Computed values

crystal  space group  case  functional  result  expt.
Cs2USe3  C2/m  -  r2SCAN+rVV10  formation energy -1.56 eV/atom  -
K4OBr2  I4/mmm  +3% strain applied along the [110] axis  r2SCAN  volume 31.7 Å³/atom  unstrained K4OBr2 (I4/mmm): volume = 31.25 Å³/atom (diffraction)
Rh2O3(II)-type Fe2O3  Pbcn  at 300 K  r2SCAN+U  lattice thermal conductivity (a) 8.4 W/(m K); lattice thermal conductivity (b) 9.3 W/(m K); lattice thermal conductivity (c) 8.4 W/(m K)  Fe2O3 (haematite, R-3c): thermal conductivity = 12.1 W/(m K) (single crystal, along c, 298 K); Fe2O3 (hematite, R-3c): thermal conductivity = 14.7 W/(m K) (in the basal plane, 298 K)
monoclinic double perovskite strontium yttrium niobate  -  -  PBE+D3  lattice constant a 5.798 Å; lattice constant b 5.888 Å; lattice constant c 10.058 Å; cell angle β 124.99 degrees  -
ScTa2Co9  R-3m  -  r2SCAN  mean Bader basin volume (Sc) 10.5 Å³; mean Bader basin volume (Ta) 14.8 Å³; mean Bader basin volume (Co) 12.6 Å³  -
MgGa2SnAs4  I-42m  -  HSE06 with spin–orbit coupling  undoped conductivity over relaxation time (600 K) 6.6e-05 ×10¹⁸ per Ω m s; undoped conductivity over relaxation time (900 K) 0.0046 ×10¹⁸ per Ω m s  -
Sc5SbSe5  -  thin film exposing the (100) face, thickness t ≈ 12 Å (ordered-cell indices), Al substitution at the outermost Sc sites  PBEsol  density of states within about 0.2 eV of the Fermi level 0.260 states/eV per atom  -
Cu2BSe3  Cmc21  -  r2SCAN  permittivity at 633 nm (ε1) 3.1; permittivity at 633 nm (ε2) 0.75  -
NiPd2In3  P-3m1  fixed Pd2PtIn3 cell  HSE06  lowest optical phonon at the zone centre (negative if imaginary) 37.78 cm⁻¹  -
WMo3Se8  P-6m2  T = 300 K  r2SCAN+rVV10  median speed (heat carriers along the worst direction) 1.4 km/s; median lifetime (heat carriers along the worst direction) 150 ps  -
Pmmn Cu3Ge(001) on Immm CsO(010)  -  -  r2SCAN+rVV10  shortest distance across 1.79 Å; interface dipole 2.27 eV  -
Li6Zn3(BO3)4  P-1  -  r2SCAN  bulk over shear modulus 2.19; longitudinal sound speed 6.55 km/s; transverse sound speed 3.49 km/s; mean sound speed 3.90 km/s; Debye temperature 540 K; minimum lattice thermal conductivity 1.6 W/(m K)  -